{"formula": "ZnGa2SnN4", "sg": "Pm", "xc": "DFT-PBEsol", "volume [Å³/atom]": 12.4}
{"formula": "Ca2AgGa", "sg": "P4/mmm", "xc": "DFT (r2SCAN)", "volume [Å³/atom]": 24.6}
{"formula": "Cu4TeS3", "sg": "Pmn21", "xc": "DFT (r2SCAN)", "volume [Å³/atom]": 18.9}
{"formula": "CaFe2O4-type strontium indium oxide", "case": "+2.4% uniaxial strain along [001]", "xc": "DFT-PBEsol", "volume [Å³/atom]": 13.3, "experimental value": "unstrained SrIn2O4 (Pnma): volume 13.10 Å³/atom (diffraction)"}
{"formula": "TaSeS", "sg": "Pnma", "xc": "r2SCAN+rVV10", "volume [Å³/atom]": 21.1}
{"formula": "TiSnPtS6", "sg": "R3", "case": "+1% biaxial strain in the (0001) plane", "xc": "rev-vdW-DF2", "volume [Å³/atom]": 20.9}
{"formula": "NbPtAl2", "sg": "P4/mmm", "case": "-0.75% uniaxial strain along [001]", "xc": "DFT-PBEsol", "volume [Å³/atom]": 15.3}
{"formula": "EuMg5", "sg": "P6/mmm", "xc": "DFT (r2SCAN)", "volume [Å³/atom]": 26.7, "experimental value": "EuMg5 (P63/mmc): volume 28.07 Å³/atom (diffraction)"}